First-principles data

| formula | symmetry | system | experimental value | method | remark | result |
|---|---|---|---|---|---|---|
| β-Ba2TiO4 | - | - | formation enthalpy = -2243 kJ/mol | r2SCAN | - | ΔH_f -3.29 eV atom⁻¹ |
| CaBi2O6 | #162 | (10-10) biaxial strain, ε = -0.5% | - | TM | - | electron effective mass 0.34 m0 |
| CrU2S6 | #14 | - | - | r2SCAN | - | free-carrier plasma frequency 0.82 eV; r.m.s. Fermi speed 1.21 ×10⁵ m/s; product of resistivity and mean free path 101 ×10⁻¹⁶ Ω m²; minimum plasma energy ħω_p 0.43 eV; largest principal plasma frequency 1.06 eV; product of resistivity and electron mean free path along the most favourable axis 58.1 ×10⁻¹⁶ Ω m² |
| Ru2FeSn | Fm-3m | (210) surface | - | r²SCAN+rVV10 | - | E_vac − E_F 4.32 eV |
| ordered In2BiSe0.75S0.25 | #21 | - | - | HISS | - | average DOS within approximately ±0.4 eV of the Fermi level 0.251 states/eV per atom |
| NaHTe | #11 | - | - | HSE06 | - | lowest ω_opt(Γ) (< 0 if imaginary) 34.42 cm-1 |
| SrGe(PO4)2 | C2/c | - | - | r2SCAN | - | occupation n_2p per O atom 5.1; occupied O 2p band center relative to the valence band maximum -2.81 eV |
| Na2SiP2 | #72 | - | - | r²SCAN+rVV10 | - | cell volume per atom 21.4 Å³/atom |
| Ta4CoSi | #97 | - | - | LDA | doubtful: it includes the strain energy of another functional's geometry | energy of mixing ΔE_mix (reference states: Ta2Si and Ta2Co, both in space group I4/mcm) -28.41 meV per atom |
| FeGeOS | #129 | - | - | LDA | - | average DOS within approximately ±0.2 eV of the Fermi level 0.688 states/eV per atom; degree of spin polarisation around E_F -46.82 %; largest local magnetic moment (spin contribution) 3.033 μB |
| Sc2Pt2Sn | P4/mbm | - | - | r2SCAN | - | NN Sc–Pt separation 2.74 Å; NN Pt–Sn separation 2.96 Å |
| Y3Ag2Ga9 | Immm | - | - | r2SCAN | - | optical reflectivity R at 450 nm 59 %; optical reflectivity R at 550 nm 61 %; optical reflectivity R at 633 nm 58 %; optical reflectivity R at 650 nm 58 % |
| monolayer MoS2 on Ru(11-20) | - | - | - | r²SCAN+rVV10 | - | unrelaxed work of separation W_sep 2.235 J/m^2; interfacial separation d_int 1.939 Å; WF of the contact 4.454 eV; sheet-induced vacuum level shift 0.612 eV |
| Mo0.25W0.75Se2 on WSSe | - | - | - | r²SCAN+rVV10 | - | E_bind 17.70 meV/Å²; interface spacing 3.533 Å; interface dipole 0.028 eV |
| VCoSi | #62 | - | - | r2SCAN | - | D_calc 6.41 g/cm3; E_hull (compound itself excluded from the hull) -32 meV per atom; cohesive energy of the solid 5.24 eV atom⁻¹ |
| TiRhIrSn | #119 | - | - | r2SCAN | metallic, and in good metals electrons carry most of the heat | bulk modulus divided by modulus of rigidity 2.37; longitudinal speed of sound 5.29 km s⁻¹; transverse acoustic velocity 2.75 km s⁻¹; mean sound velocity v_m 3.08 km s⁻¹; Debye temperature 367 K; theoretical minimum κ_L 0.96 W/m-K |
| HgCd2O3 | #166 | conduction electrons | - | HSE06 + spin-orbit coupling | - | maximum PF/τ at 300 K 2.0 ×10¹⁰ W/(m K² s); maximum PF/τ at 600 K 5.4 ×10¹⁰ W/(m K² s); maximum PF/τ at 900 K 9.9 ×10¹⁰ W/(m K² s) |
| Ir2CuAl4 | #166 | - | - | optB88-vdW | - | average DOS within approximately ±0.2 eV of the Fermi level 0.261 states/eV per atom |
| Hf3Zr3RhSb2 | P31m | Ta substituting for Hf, 1 in 9 | - | r2SCAN | - | cell length a 7.786 Å; unit-cell parameter c 3.635 Å; avg. dopant–NN distance (2 neighbors) 2.605 Å; relative change in volume per atom -0.720 % |
| Ba3Sr5Sn16 | Pm | - | - | PBEsol | - | D_calc 6.027 g/cm3; mean NN distance 3.108 Å; cell length a 9.189 Å; b 7.097 Å; unit-cell parameter c 11.62 Å; interaxial angle β in the conventional cell 90.66 deg |
| BaSiSe3 | #12 | - | - | HSE06 | - | computed energy gap 2.98 eV |
| CdInAsS | R3m | - | - | r²SCAN + spin-orbit coupling | The undoped crystal's own electrons and holes change the coefficient by 10 μV/K or more up to 10¹⁸ per cm³ at 600 K and up to 10¹⁹ at 900 K, and the second set's often at heavier doping and lower temperature too. Those values, of which some even have their sign reversed, hang on the gap, and on giving electrons and holes the same relaxation time. r2SCAN usually makes a gap too narrow. HSE06 gives these bands a gap of 0.80 eV | thermopower S (undoped, a direction, 300 K) -349 uV/K; thermopower S (undoped, a direction, 600 K) -223 uV/K; thermopower S (undoped, a direction, 900 K) -150 uV/K; Seebeck coefficient along c at zero doping and T = 300 K -822 uV/K; Seebeck coefficient along c at zero doping and T = 600 K -453 uV/K; Seebeck coefficient along c at zero doping and T = 900 K -331 uV/K |
| AgScSnSe3 | Pnma | - | - | HSE06 | - | computed smallest direct gap 1.63 eV; computed band gap with SOC 1.32 eV; computed lowest direct bandgap including spin-orbit interaction 1.62 eV |
| Sr3In2As4 | Pnnm | - | - | r²SCAN+rVV10 | - | convex hull distance ΔE_hull 0.0 meV per atom; cohesive energy of the solid 3.66 eV atom⁻¹; D_calc 5.12 g/cm3 |
| NiTi2O2(PO4)2 | P21/c | at 600 K | - | r²SCAN+U | - | a-axis lattice thermal conductivity 3.3 W/m-K; phonon thermal conductivity along b 3.1 W/m-K; κ_ph ∥ c 3.0 W/m-K |
| GaAs | - | interstitial tungsten (W_i) diffusion, +2 charge state, unpaired electrons: 2 | - | r2SCAN | The search reached its limit of time before it had tried every likely hop, so a lower path is likelier than usual; If the spin changes on the way, to 4 unpaired electrons, the barrier in r2SCAN could be as low as 1.17 eV; If the spin changes on the way, to 4 unpaired electrons, the barrier in HSE06 could be as low as 1.24 eV | E_mig for 3D diffusion 1.38 eV |
| Rb2AgYbCl6 | #225 | - | - | r²SCAN+rVV10 | - | abs(m_spin) on Yb (SOC) 0.70 μB |
| ordered Cd0.875Zn0.125Te | #216 | - | - | r²SCAN+rVV10 | - | vibrational free energy F_vib at T = 50 K 17 meV per atom; vibrational free energy F_vib at T = 100 K 9 meV per atom; vibrational free energy F_vib at T = 200 K -23 meV per atom; vibrational free energy F_vib at T = 298 K -66 meV per atom; vibrational free energy F_vib at T = 600 K -242 meV per atom; vibrational free energy F_vib at T = 1000 K -536 meV per atom |
| Ag2MgSiTe4 | #121 | - | - | HSE06 + spin-orbit coupling | - | intrinsic S at 600 K -474 uV/K; intrinsic S at 900 K -217 uV/K |
| amorphous SiO2/largely crystalline HfO2 with an oxide layer of 75% P and 25% Po | - | - | - | r2SCAN | a learned potential made the glass | additional thickness 3.725 Å; E_form per cation w.r.t. crystalline oxide -0.632 eV |
| B1 LiF(100) covered by cubic NaF(100) | - | - | - | r²SCAN+rVV10 with HSE06 band edges | - | valence-band edge of the film above that of the substrate 0.632 eV; conduction-band edge of the film above that of the substrate -2.38 eV |
| La2RuZn2 | #12 | - | - | r2SCAN | - | interband ε_2 at 0.5 eV 74; interband ε_2 at 0.75 eV 48; interband ε_2 at 1 eV 38; interband ε_2 at 1.25 eV 35; interband ε_2 at 1.5 eV 29; interband ε_2 at 2 eV 23 |